PET-MAD-S 1.6 (machine-learned potential) run on fluorite calcium fluoride, -1% isotropic strain within the (001) plane finished: volume = 13.3 Å3/atom [experiment: unstrained CaF2 (Fm-3m): volume = 13.50 Å³/atom (100 K, diffraction)]
r2SCAN with spin-orbit coupling run on Bi2InSe4I (space group R3m) finished: valley splitting at the valence band maximum (r2SCAN) = 110 meV